| Compound | Space group | System | Theory | Remark | Result | observed |
|---|---|---|---|---|---|---|
| SrNiRuO6 | No. 5 | - | r2SCAN+U | - | magnitude of the Ni quadrupole coupling constant 9.36 MHz; max. NQR freq. (Ni) 4.85 MHz; principal EFG component V_zz at the Ru site -9.75 ×10²¹ V/m²; EFG asymmetry parameter η at the Ru site 0.19; magnitude of the Ru quadrupole coupling constant 108 MHz; max. NQR freq. (Ru) 32.3 MHz | - |
| (C4H4N2)(C6H2O4Cl2) | P-1 | - | r2SCAN+rVV10 | - | effective mass of electrons 7.20 mₑ | - |
| ScAsS | No. 62 | - | r2SCAN meta-GGA | - | energy above the hull (EAH) 111 meV/atom; atomisation energy per atom 4.75 eV atom⁻¹; crystal density 4.26 g/cc | - |
| Li3NiCoMnO6 | No. 5 | - | r2SCAN+U | - | calculated band-gap energy 2.1 eV | - |
| Mg4Pt2PdZn | R-3m | - | SOGGA11 | - | electronic DOS in a window of about ±0.2 eV centered on the Fermi energy 0.342 states/eV per atom | - |
| I4/m Ba2CaWO6(112) on F-43m CdTe(110) | - | - | r2SCAN+rVV10 | - | work per unit area to separate the interface into two free surfaces 0.675 J m⁻²; d_min (film–substrate) 2.18 Å; interfacial dipole shift -0.757 eV | - |
| IrPtCu2 | No. 166 | - | r2SCAN meta-GGA | - | energy width ΔE of the hyperbolic window 0.00 eV; mean imaginary dielectric constant ε₂ due to interband transitions at wavelengths of 800 to 2500 nm 45 | - |
| 77.3ZrO2·22.7Al2O3 glass | - | - | r2SCAN+rVV10 | a learned potential made the glass | 300 K min. thermal conductivity (Cahill-Pohl) 1.1 W/(m·K); glass-limit thermal conductivity from Cahill's formula for T ≫ Θ_D 1.3 W/(m·K); longitudinal speed of sound 6.24 km s⁻¹; transverse elastic wave velocity 3.20 km s⁻¹ | - |
| BaSc2Te4 | No. 62 | substitutional potassium impurity at the barium site, in the growth that favours it most | r2SCAN+rVV10 with HSE06 band edges | - | defect formation enthalpy with the Fermi energy at midgap -0.25 eV | - |
| LiMgIrCl6 | No. 163 | - | r2SCAN meta-GGA | - | principal EFG component V_zz at the Li site -0.03 ×10²¹ V/m²; EFG asymmetry parameter η at the Li site 0.00; magnitude of the Li quadrupole coupling constant 0.029 MHz; max. NQR freq. (Li) 0.014 MHz; principal EFG component V_zz at the Mg site 0.30 ×10²¹ V/m²; EFG asymmetry parameter η at the Mg site 0.00 | - |
| Ca2Cu3Zn4Al | No. 115 | - | r2SCAN meta-GGA | - | real dielectric function ε_1(633 nm) -20; dielectric loss factor ε″ at 633 nm wavelength 12 | - |
| Ni7Pd5 | No. 12 | - | r2SCAN meta-GGA | - | Ni 3d PDOS per atom integrated over occupied states 8.7; occupied Ni 3d band center relative to the Fermi level -2.14 eV; Pd 4d PDOS per atom integrated over occupied states 9.3; occupied Pd 4d band center relative to the Fermi level -3.31 eV | - |
| SnTa3S6 | No. 193 | - | HSE06 + SOC | - | intrinsic σ/τ along the a axis at 300 K 190 ×10¹⁸ per Ω m s; intrinsic σ/τ along the a axis at 600 K 190 ×10¹⁸ per Ω m s; intrinsic σ/τ along the a axis at 900 K 190 ×10¹⁸ per Ω m s; conductivity-to-relaxation-time ratio (undoped, c direction, 300 K) 6.3 ×10¹⁸ per Ω m s; conductivity-to-relaxation-time ratio (undoped, c direction, 600 K) 6.3 ×10¹⁸ per Ω m s; conductivity-to-relaxation-time ratio (undoped, c direction, 900 K) 6.1 ×10¹⁸ per Ω m s | - |
| Pt | No. 225 | - | r2SCAN meta-GGA | - | superconducting critical temperature T_c at μ* = 0.10 2.5 K; superconducting critical temperature T_c at μ* = 0.16 1.1 K | - |
| 2H-ScCuO2 | - | - | DFT (PBEsol) | - | volume 13 Å3/atom | volume = 12.78 Å³/atom (200 K, diffraction) |
| y-Y2Si2O7 | - | substitutional nitrogen impurity at the oxygen site, site 2e at 0.99 0.25 0.34 | r2SCAN with HSE06 band edges | - | trap level E_t − E_v (+1/0) 1.25 eV; trap depth E_c − E_t (+1/0) 5.82 eV; trap level E_t − E_v (0/−1) 2.09 eV; trap depth E_c − E_t (0/−1) 4.99 eV | - |